Task: estimate the DFT (r2SCAN) result for Cr3NiB3 (Cmcm).
Answer: nearest-neighbour B–B distance 1.76 Å, nearest-neighbour bond length d(Ni–B) 2.00 Å and nearest-neighbour bond length d(Cr–B) 2.16 Å

Q: What does r2SCAN+SOC give for free holes in BaAg2GeS4 (I-42m)?
A: The thermoelectric power (TEP) at 600 K with doping of 1e+18 per cubic centimetre is 519 μV K⁻¹, the thermoelectric power (TEP) at 600 K with doping of 1e+19 per cubic centimetre is 323 μV K⁻¹, the thermoelectric power (TEP) at 600 K with doping of 1e+20 per cubic centimetre is 147 μV K⁻¹ and the thermoelectric power (TEP) at 600 K with doping of 1e+21 per cubic centimetre is 74 μV K⁻¹.

Task: estimate the hybrid DFT (HSE06) result for NaCl-type SrO.
Answer: computed direct gap Eg^dir 4.88 eV, ρ 5.03 g cm⁻³ and formation energy with respect to competing phases -777 meV/atom
Experiment gives SrO (Fm-3m) a smallest direct gap of 5.79 eV (NaCl type, single crystal, 2 K, direct gap at X point) and a density of 5.1 g/cm³ (cubic, 298 K).

Q: What does r2SCAN+rVV10 give for Rb2NbI5Cl (I4mm)?
A: The nearest-neighbour bond length d(Nb–Cl) is 2.35 Å, the nearest-neighbour bond length d(Nb–I) is 2.73 Å and the nearest-neighbour bond length d(Rb–I) is 3.88 Å.

Q: What does DD-r2SCANH give for KNaMnH6 (F-43m)?
A: The largest on-site spin moment is 3.347 μ_B.

Q: What does DFT (r2SCAN) give for Na3IrO4 (Cmmm) (600 K)?
A: The median free path of the heat carriers is 6.4 nm, the median heat-carrier speed is 2.9 km/s and the median τ of heat-carrying phonons is 2.3 ps.

Q: What does DD-RSH-CAM give for TiGeO4 (P21212)?
A: The computed min. direct gap is 5.148 eV.

Task: estimate the rev-vdW-DF2 result for P3AsS6 (P21/m).
Answer: average electron effective mass 0.30 m_e

Q: What does DFT (r2SCAN) give for WN2 (Fd-3m)?
A: The rms atomic displacement of tungsten per Cartesian direction at 0 K is 0.030 Å and the rms atomic displacement of nitrogen per Cartesian direction at 0 K is 0.069 Å.

Task: estimate the DFT (r2SCAN) result for ScHfPt (Pnma).
Answer: average interband ε₂ between 800 and 2500 nm 22

Task: estimate the r2SCAN+U result for SrNpO2(SeO3)2 (P-1).
Answer: Vzz at the Sr nucleus 5.78 ×10²¹ V/m², EFG asymmetry parameter η at the Sr site 0.88, modulus of the strontium nuclear quadrupole coupling e²Qq/h 42.7 MHz and highest Sr NQR frequency 6.64 MHz

Task: estimate the hybrid DFT (HSE06) result for CaAu2GeSe2S2 (C2).
Answer: computed monolayer energy gap 3.01 eV

Task: estimate the r2SCAN+rVV10 result for PtGeO4 (C2/m).
Answer: first-order pressure coefficient of the electronic gap -6.6 meV/GPa, computed derivative of the band gap with respect to ln V 0.29 eV, computed direct-gap volume deformation potential aV 0.08 eV and inverse volume compressibility 44.6 GPa

Task: estimate the r2SCAN+rVV10 shifted to the HSE06 gap result for RbS3 (P-1).
Answer: direct absorption onset at α = 10 μm⁻¹ 1.60 eV and theoretical maximum power conversion efficiency of a 0.5 μm thick solar cell from direct absorption 30.9 %

Task: estimate the DFT (r2SCAN) result for LaScNi4Ga2 (P-6m2).
Answer: La 5d partial density of states at the Fermi level per eV per La atom 0.58, La 4f partial density of states at the Fermi level per eV per La atom 0.081, Sc 3d partial density of states at the Fermi level per eV per Sc atom 0.46, Ni 3d partial density of states at the Fermi level per eV per Ni atom 0.38, Ga 4s partial density of states at the Fermi level per eV per Ga atom 0.025 and Ga 4p partial density of states at the Fermi level per eV per Ga atom 0.50

Q: What does r2SCAN+rVV10 give for Ag3ZrNbS5 (Cm)?
A: The V/N is 20 Å3/atom.

Q: What does DFT (r2SCAN) give for TbRhGe2 (Immm)?
A: The shear modulus is 55.2 GPa, the elastic modulus is 144 GPa, the ν is 0.30, the ρ is 8.97 g cm⁻³, the inverse volume compressibility is 123 GPa and the universal anisotropy index (5G_V/GR + KV/KR − 6) is 0.45.

Q: What does DFT (r2SCAN) give for a neutral vanadium vacancy defect in monoclinic InVO4 (C2/m) (Wyckoff 4i, x = 0.27, y = 0, z = 0.91, vanadium-rich growth)?
A: The defect formation energy without geometry optimisation is 16.84 eV and the change in total magnetization is 1 μ_B.

Q: What does MACE-MPA-0 (machine-learned potential) give for NbAgCo2Ni2 (Imm2)?
A: The K0 is 202 GPa.

Q: What does DFT (r2SCAN) give for Ba2H3Br (P-3m1) (at 300 K)?
A: The κ_lat is 2.5 W/(m K), the monoisotopic lattice thermal conductivity is 2.6 W/(m K), the lattice thermal conductivity κL for 100 nm grains is 2.2 W/(m K), the lattice contribution to the thermal diffusivity is 1.9 mm²/s, the isochoric heat capacity per unit volume is 1.31 MJ/(m³ K) and the heat-capacity-weighted anharmonic linewidth (% of frequency) is 3.7.

Task: estimate the r2SCAN with HSE06 band edges result for amorphous alumina covered by largely disordered Cr3Tl, with 7 interfacial O atoms per nm² (remark: a learned potential made the glass; doubtful).
Answer: p-type SBH 3.89 eV

Task: estimate the DFT (r2SCAN) result for NbPt8 (I4/mmm).
Answer: imaginary dielectric function ε2 (interband only) at 3 eV 20 and imaginary dielectric function ε2 (interband only) at 5 eV 6.7

Task: estimate the DFT (r2SCAN) result for W2NiP3 (C2/m) (remark: metallic, and in good metals electrons carry most of the heat).
Answer: ratio of bulk to shear moduli (K/G) 1.92, longitudinal wave velocity 5.97 km/s, transverse sound velocity 3.31 km/s, average sound velocity 3.69 km/s, TD 456 K and minimum lattice thermal conductivity 1.2 W/(m K)

Q: What does r2SCAN+U give for orthorhombic LaFeO3 (Pnma)?
A: The K0 is 176 GPa.
As measured, it has a bulk modulus of 170 GPa (powder, 290 K, high-pressure neutron diffraction to 5.5 GPa).

Q: What does DFT (r2SCAN) give for Ag7NbS6 (Pc)?
A: The average atomic basin volume of silver from Bader analysis is 19.9 Å3, the average atomic basin volume of niobium from Bader analysis is 13.0 Å3 and the average atomic basin volume of sulfur from Bader analysis is 24.2 Å3.

Task: estimate the PET-OMAD-S (machine-learned potential) result for HfZrPd2Cu2Al2 (P-4m2).
Answer: min. optical phonon freq. at Γ (imag. as negative) 22.80 1/cm

Task: estimate the DFT (r2SCAN) result for La3Sn5 (Cmcm).
Answer: reflectance (λ = 450 nm) 52 %, reflectance (λ = 550 nm) 55 %, reflectance (λ = 633 nm) 56 % and reflectance (λ = 650 nm) 55 %

Q: What does DFT (r2SCAN) give for Ba2Ir2ZnSn3 (Cm)?
A: The average net Bader charge per Ba atom is 1.25 e, the average net Bader charge per Ir atom is -1.42 e, the average net Bader charge per Zn atom is 0.15 e and the average net Bader charge per Sn atom is 0.07 e.

Task: estimate the hybrid DFT (HSE06) result for a germanium-vacancy complex (Ge_{Si}–Vac_{Si}) in diamond cubic Si (remark: the host may rearrange around Ge_Si–v_Si(-2)).
Answer: transition level ε(1-/2-) measured from the VBM 1.04 eV and transition level ε(1-/2-) measured down from the CBM 0.11 eV

Q: What does r2SCAN shifted to the HSE06 gap give for Ce2PuS6 (Immm)?
A: The refractive index n (λ → ∞) is 3.25, the electronic dielectric constant is 10.5, the refractive index at a wavelength of 589 nm is 4.57, the birefringence Δn at long wavelengths is 0.022, the Δn(589 nm) is 0.311 and the direct absorption onset at α = 1 μm⁻¹ is 1.70 eV.

Task: estimate the DFT (r2SCAN) result for a dilute Mn solute in SrRu2P2 (I4/mmm) (remark: it replaces Ru; with a chemical potential of -1.13 eV for the replaced atom).
Answer: enthalpy of solution from the pure element -0.25 eV

Q: What does r2SCAN with HSE06 band edges give for an oxygen interstitial in BaAg2O2 (I41/amd) (remark: further charges may be stable)?
A: The no-phonon line energy for hole trapping by the defect in charge state -1 is 1.67 eV, the reorganisation energy λ for hole capture by a centre of charge -1 is 0.77 eV, the emission peak energy for radiative hole capture in charge state -1 is 0.90 eV and the full width at half maximum of the emission band at 300 K for hole capture at charge -1 is 0.48 eV.